First-principles data

Task: estimate the r²SCAN, harmonic result for NbFeSn (space group F-43m).
Answer: ratio of the lowest phonon gap's upper edge to its lower (1 if there is no gap) by r2SCAN 1.27, zero-point energy by r2SCAN 33.3 meV per atom and vibrational entropy at 298 K by r2SCAN 93.9 J/(mol K)

Task: estimate the r²SCAN, harmonic result for ZnAl3ZrN5 (space group R3m).
Answer: ratio of the lowest phonon gap's upper edge to its lower (1 if there is no gap) by r2SCAN 1, zero-point energy by r2SCAN 83.5 meV per atom and vibrational entropy at 298 K by r2SCAN 141 J/(mol K)

Q: What does r²SCAN+rVV10, harmonic give for K2ThCl6 (space group P-62m)?
A: The ratio of the lowest phonon gap's upper edge to its lower (1 if there is no gap) by r2SCAN is 1, the zero-point energy by r2SCAN is 27.5 meV per atom and the vibrational entropy at 298 K by r2SCAN is 330.3 J/(mol K).

Task: estimate the r²SCAN, harmonic result for Na4Sr(CN2)3 (space group Im-3m).
Answer: ratio of the lowest phonon gap's upper edge to its lower (1 if there is no gap) by r2SCAN 1.11, zero-point energy by r2SCAN 83.7 meV per atom and vibrational entropy at 298 K by r2SCAN 358 J/(mol K)

Q: What does r²SCAN, harmonic give for Sc3AlN2 (space group P63/mmc)?
A: The ratio of the lowest phonon gap's upper edge to its lower (1 if there is no gap) by r2SCAN is 1.06, the zero-point energy by r2SCAN is 60.1 meV per atom and the vibrational entropy at 298 K by r2SCAN is 114.6 J/(mol K).

Q: What does r²SCAN, harmonic give for wurtzite gallium monophosphide (GaP)?
A: The ratio of the lowest phonon gap's upper edge to its lower (1 if there is no gap) by r2SCAN is 1.36, the zero-point energy by r2SCAN is 46.6 meV per atom and the vibrational entropy at 298 K by r2SCAN is 51.2 J/(mol K).
Measurements on GaP (F-43m) find a standard entropy of 50.5 J/(mol K) (298.15 K, adiabatic calorimetry).

Q: What does r²SCAN, harmonic give for Zr4RhN2 (space group I4/mmm)?
A: The ratio of the lowest phonon gap's upper edge to its lower (1 if there is no gap) by r2SCAN is 1.83, the zero-point energy by r2SCAN is 46.0 meV per atom and the vibrational entropy at 298 K by r2SCAN is 189.7 J/(mol K).

Task: estimate the r²SCAN, harmonic result for keutschite (AgCu2AsS4).
Answer: ratio of the lowest phonon gap's upper edge to its lower (1 if there is no gap) by r2SCAN 1.08, zero-point energy by r2SCAN 34.6 meV per atom and vibrational entropy at 298 K by r2SCAN 272.0 J/(mol K)